Computed values

With r²SCAN, we obtain for the (111) surface of Sc3InO (Pm-3m) (ending in Sc3In over O) a vacuum work function of 3.9 eV.

Calculations on tetragonal Ta<sub>2</sub>Co<sub>2</sub>AlSb(101) (I-42d) (outermost layer TaSb, subsurface Co and TaAl) with r²SCAN yield a vacuum work function of 4.2 eV.

Calculations on the (10-12) surface of TbAl2Ge2 (P-3m1) with r²SCAN yield a vacuum work function of 4.2 eV.

Calculations on tetragonal Ba<sub>4</sub>InP<sub>4</sub>(110) (P4<sub>2</sub>/nmc) (outermost layer 2 Ba, subsurface 2 P) with r2SCAN+rVV10 yield a vacuum work function of 3.5 eV.

With r²SCAN, we obtain for NdAu₃In₃(1 2 0) (Pmmn) a vacuum work function of 4.1 eV.

With r2SCAN+rVV10, we obtain for the (110) surface of BaSrAs6 (Cm) (ending in Ba over As) a vacuum work function of 2.7 eV.

Calculations on orthorhombic Y<sub>2</sub>Ir<sub>5</sub>B<sub>4</sub>(010) (Fmmm) with r²SCAN yield a vacuum work function of 3.6 eV.

Calculations on the (100) surface of Mg2CrIr5B2 (P4/mbm) (ending in Mg over Ir) with r²SCAN yield a vacuum work function of 4.5 eV.

With r²SCAN, we obtain for the (100) surface of MgCu2-type SrAl2 (Fd-3m) (ending in half a plane of Al over Sr) a vacuum work function of 2.9 eV.

With r²SCAN, we obtain for the (0001) surface of YRh5 (P6/mmm) (ending in 3 Rh over YRh2) a vacuum work function of 5.0 eV.

With HSEsol, we obtain for the (10-10) surface of Sc3NiGa3Ge2 (P-62m) (5.7 Å film) (remark: doubtful) a vacuum work function of 3.9 eV.

Calculations on monoclinic Ba<sub>12</sub>V<sub>4</sub>O<sub>19</sub>(111) (C2/m) (outermost layer 2 O, subsurface Ba and BaO<sub>2</sub>) with r²SCAN yield a vacuum work function of 2.4 eV.

As measured, Fe (bcc, Im-3m) has a work function of 4.68 eV (He I UPS). With r²SCAN, we obtain for the (411) surface of bcc Fe (Im-3m) a vacuum work function of 3.8 eV.

With r2SCAN+rVV10, we obtain for monoclinic Zr<sub>2</sub>TiTe<sub>6</sub>(10-1) (C2/m) (outermost layer Te, subsurface Zr) a vacuum work function of 5.1 eV.

With r²SCAN, we obtain for tetragonal Ca<sub>2</sub>ScRh<sub>4</sub>As<sub>3</sub>(001) (P-4m2) (outermost layer half a layer of Rh, subsurface Ca) a vacuum work function of 3.3 eV.

Calculations on rhombohedral Zr<sub>3</sub>In<sub>2</sub>N<sub>2</sub>(0001) (R-3m) with r²SCAN yield a vacuum work function of 4.0 eV.